DFT results

1. c-boron nitride: DFT-r2SCAN calculated minimum direct energy gap 9.58 eV; vs experiment: BN (hexagonal (layered), P63/mmc): smallest direct gap 6.42 eV (film, 300 K, photocurrent excitation spectroscopy)
2. TaNb2N3 (Amm2), (010) surface, 4.4 Å film: DFT-PBE average nearest-neighbour interatomic distance 2.115 Å, z_max − z_min of the slab's atomic positions 2.801 Å, shortest interatomic distance 2.060 Å
3. W₃MoSe₈ (tungsten molybdenum selenide) (No. 187): DFT (LDA) hole effective mass mh* harmonically averaged over directions 0.942 m0
4. BaCu₂S₂ (barium copper sulfide) (No. 139): r²SCAN+rVV10, averaged at 300 K mean hole effective mass mh* 1.41 m0
5. Rb₂PbBi₂ intermetallic (No. 72), spin polarisation off: DFT-r2SCAN E_form -0.33 eV atom⁻¹
6. CdMg₂N₂ (cadmium magnesium nitride) (No. 164): DFT-PBEsol lowest zone-centre optic mode frequency (negative when imaginary) 100.6 cm^-1
7. HfCl2 (Fm-3m): DFT-r2SCAN V/N 19.9 A^3/atom
8. double perovskite Ba₂YBiO₆ (No. 225): DFT-r2SCAN electron density-of-states effective mass 1.08 m0, lightest principal electron mass 0.51 m0, effective electron mass mn* in the direction of largest mass 0.51 m0, energy separation to the next conduction band at the CBM 3.95 eV, m*_DOS,h 7.23 m0, hole effective mass in the lightest direction 2.20 m0
9. In2AlN3 (P3m1), -2% biaxial strain in the (0001) plane: HSE06@PBE calculated minimum direct band gap 1.165 eV
10. Li₄Ir₃SnC (lithium iridium tin carbide) (No. 146): DFT-r2SCAN volumetric mass density 9.85 g/cm³, cohesive energy 4.49 eV atom⁻¹, DOS at EF 0.38 per eV per atom
11. NbRe₂Si (niobium rhenium silicide) (No. 225): DFT-r2SCAN magnetic moment 0.00 μB/atom
12. CdAu5 (F-43m): PET-OMat-S (machine-learned potential) E_form 0.00 eV atom⁻¹
13. B₂PSb (No. 160), (0001)-plane biaxial strain: +3%: MACE-MPA-0+D3(BJ) (machine-learned potential) lowest zone-centre optic mode frequency (negative when imaginary) 127.7 cm^-1
14. NiAg₃In₈ intermetallic (No. 5), +1% [001] uniaxial strain, lateral dimensions fixed: DFT-PBEsol average nearest-neighbour interatomic distance 2.790 Å, d_min(In–first shell) 2.742 Å, longest center-to-vertex distance in the In coordination polyhedron 3.795 Å
15. HfZr2 (P6/mmm): PET-OMAD MLIP-predicted thermal pressure coefficient αK_T at 300 K 2.58 MPa/K
16. double perovskite Ba₂EuSbO₆: DFT-r2SCAN volumetric mass density 6.93 g/cm³, E_compound − E_competing phases -108 meV/atom, cohesive energy 5.33 eV atom⁻¹; vs experiment: density 6.996 g/cm³
17. Ba₂Ca₂Hg intermetallic (No. 139): DFT-r2SCAN volumetric mass density 4.13 g/cm³, cohesive energy 1.98 eV atom⁻¹, DOS at EF 0.97 per eV per atom
18. PbO (lead monoxide) (No. 31), 2D sheet, 2L: DFT (LDA) (remark: doubtful) cleaving energy 0.33 J m-2
19. NH₃F (No. 166): rev-vdW-DF2 calculated electronic band gap 6.22 eV
20. orthorhombic basic lanthanum carbonate (No. 19): r²SCAN+rVV10 V/N 11.2 A^3/atom
21. KIr2B2 (I4/mmm): DFT-r2SCAN E_form -0.34 eV atom⁻¹
22. TiWMoAl5 (P4/mmm): DFT (LDA) electronic density of states near the Fermi level (within about 0.2 eV) 0.725 states/eV per atom
23. LiRhO₂ (lithium rhodium oxide) (No. 166), at the lattice parameters of LiCoO₂: DFT-r2SCAN calculated electronic band gap 1.62 eV
24. TlNi₂Se₂ (thallium nickel selenide) (No. 139): r²SCAN+rVV10 V/N 19.7 A^3/atom; vs experiment: volume 20.28 Å³/atom (diffraction)
25. Th₆Ni₅Bi₄Sb₄ (thorium nickel bismuth antimonide) (No. 82): DFT-r2SCAN volumetric mass density 10.99 g/cm³, E_compound − E_competing phases -2 meV/atom, cohesive energy 5.00 eV atom⁻¹
26. tetragonal barium acetylide: diffusion Monte Carlo on cohesion (with LDA's fixed nodes, against r²SCAN) diffusion Monte Carlo correction to the cohesive energy -0.04 eV atom⁻¹
27. BaAcPd2P2 (P21), (001) surface: DFT-r2SCAN electron work function 3.05 eV
28. CaCuSi (calcium copper silicide) (No. 44): DFT-r2SCAN E_form -0.42 eV atom⁻¹
29. Li₃NbO₄ (trilithium niobate) (No. 2): r²SCAN+rVV10 V/N 10.6 A^3/atom; vs experiment: Li3NbO4 (C2/m): volume 9.39 Å³/atom (20 K, diffraction)
30. KF (Fm-3m), +1.5% biaxial strain in the (001) plane: DFT-PBE calculated minimum direct band gap 6.125 eV; vs experiment: unstrained KF (Fm-3m): band gap 10.8 eV
31. CaBeCO₂F₄ (No. 5): DFT-HSE06 calculated electronic band gap 8.59 eV
32. LiBaRh intermetallic (No. 194), (112̄0) facet: DFT-PBE surface formation energy 0.29 J m-2